{"formula": "In₂TlF₇", "sg": "Cmmm", "xc": "HSE06 hybrid DFT", "theoretical least direct gap [eV]": 5.48, "theoretical band gap with spin-orbit coupling [eV]": 5.11, "theoretical least direct gap with spin-orbit coupling [eV]": 5.41}
{"formula": "Nb₄MgLi₂O₈", "sg": "R3̄m", "xc": "HSE06 hybrid DFT", "theoretical least direct gap [eV]": 2.50, "density [g/cm³]": 5.63, "energy above competing phases [meV/atom]": 35}
{"formula": "Os₂CoF₁₂", "sg": "P1̄", "xc": "HSE06 hybrid DFT", "theoretical least direct gap [eV]": 3.29}
{"formula": "AlCdSbTe", "sg": "R3m", "xc": "HSE06 hybrid DFT", "theoretical least direct gap [eV]": 1.70}
{"formula": "C₁₉H₁₈O₃", "sg": "P1̄", "xc": "HSE06 hybrid DFT", "theoretical least direct gap [eV]": 4.06, "theoretical band gap with spin-orbit coupling [eV]": 4.03}
{"formula": "tetragonal TiCaO₃", "xc": "GW (G0W0@r2SCAN)", "theoretical least direct gap [eV]": 4.13, "quasiparticle weight at valence top": 0.74, "quasiparticle weight at conduction bottom": 0.75, "lab value": "TiCaO3 (orthorhombic perovskite, Pnma): smallest direct gap 3.5 eV (Gamma-Gamma, approximate)"}
{"formula": "low-cristobalite GaPO₄", "xc": "GW (G0W0@r2SCAN)", "theoretical least direct gap [eV]": 8.38, "quasiparticle weight at valence top": 0.81, "quasiparticle weight at conduction bottom": 0.87, "theoretical band gap with spin-orbit coupling [eV]": 8.38, "theoretical least direct gap with spin-orbit coupling [eV]": 8.38, "lab value": "GaPO4 (P3121): band gap 7.1 eV"}
{"formula": "AlGaCdS₄", "sg": "I4̄", "xc": "HSE06 hybrid DFT", "theoretical least direct gap [eV]": 3.57, "theoretical band gap with spin-orbit coupling [eV]": 3.56}
{"formula": "AlHg₂CuTe₄", "sg": "P222₁", "xc": "HSE06 hybrid DFT", "theoretical least direct gap [eV]": 0.83, "density [g/cm³]": 6.64, "energy above competing phases [meV/atom]": 16}
{"formula": "TlLiO", "sg": "R3̄m", "xc": "HSE06 hybrid DFT", "theoretical least direct gap [eV]": 2.43, "theoretical band gap with spin-orbit coupling [eV]": 2.04, "theoretical least direct gap with spin-orbit coupling [eV]": 2.35}
{"formula": "InSbTe3", "sg": "R3m", "xc": "HSEsol", "theoretical least direct gap [eV]": 0.86, "theoretical band gap with spin-orbit coupling [eV]": 0.07, "density [g/cm³]": 6.59, "energy above competing phases [meV/atom]": 29}
{"formula": "AcRbGeO₄", "sg": "P2₁/m", "xc": "HSE06 hybrid DFT", "theoretical least direct gap [eV]": 5.18, "theoretical band gap with spin-orbit coupling [eV]": 5.16, "theoretical least direct gap with spin-orbit coupling [eV]": 5.16}
{"formula": "Al₂Ca₃N₄", "sg": "Pnnm", "xc": "r2SCAN meta-GGA", "theoretical least direct gap [eV]": 2.37}
{"formula": "Mg3MnO4", "sg": "I4/mmm", "xc": "HSE06 hybrid DFT", "theoretical least direct gap [eV]": 3.92}
{"formula": "MgNaSb", "sg": "P4/nmm", "xc": "HSE06 hybrid DFT", "theoretical least direct gap [eV]": 1.72, "theoretical band gap with spin-orbit coupling [eV]": 1.39}
{"formula": "Sn₂CaRa₃O₆", "sg": "P3̄m1", "xc": "r2SCAN meta-GGA", "theoretical least direct gap [eV]": 2.40, "theoretical band gap with spin-orbit coupling [eV]": 2.14}
{"formula": "KMgAlSb2", "sg": "C2/m", "xc": "r2SCAN+rVV10", "theoretical least direct gap [eV]": 1.18, "theoretical band gap with spin-orbit coupling [eV]": 0.97}
{"formula": "Ga₁₀Sr₃GeO₂₀", "sg": "C2/m", "xc": "HSE06 hybrid DFT", "theoretical least direct gap [eV]": 4.58, "theoretical band gap with spin-orbit coupling [eV]": 4.55}
{"formula": "InGa2Al2Sb5", "sg": "C2", "xc": "HSEsol", "theoretical least direct gap [eV]": 1.37, "density [g/cm³]": 5.18, "energy above competing phases [meV/atom]": 5}
{"formula": "Ba2Ti6O11N2", "sg": "Cm", "xc": "HSE06 hybrid DFT", "theoretical least direct gap [eV]": 3.23, "theoretical band gap with spin-orbit coupling [eV]": 3.20}
{"formula": "CdZn3Se4", "sg": "P-43m", "xc": "HSE06 hybrid DFT", "theoretical least direct gap [eV]": 2.04, "density [g/cm³]": 5.28, "energy above competing phases [meV/atom]": 13, "lab value": "CdZn3Se4 (alloy, F-43m): band gap 2.46 eV (film, 15 K, photoluminescence)"}
{"formula": "Ba2InCrTe5", "sg": "Cmc21", "xc": "HSE06 hybrid DFT", "theoretical least direct gap [eV]": 0.94}
{"formula": "AmK₃Sb₂O₆", "sg": "P3̄m1", "xc": "HSE06 hybrid DFT", "theoretical least direct gap [eV]": 3.02}
{"formula": "Ti₂K₂Se₅", "sg": "C2/c", "xc": "HSE06 hybrid DFT", "theoretical least direct gap [eV]": 1.90, "theoretical band gap with spin-orbit coupling [eV]": 1.70}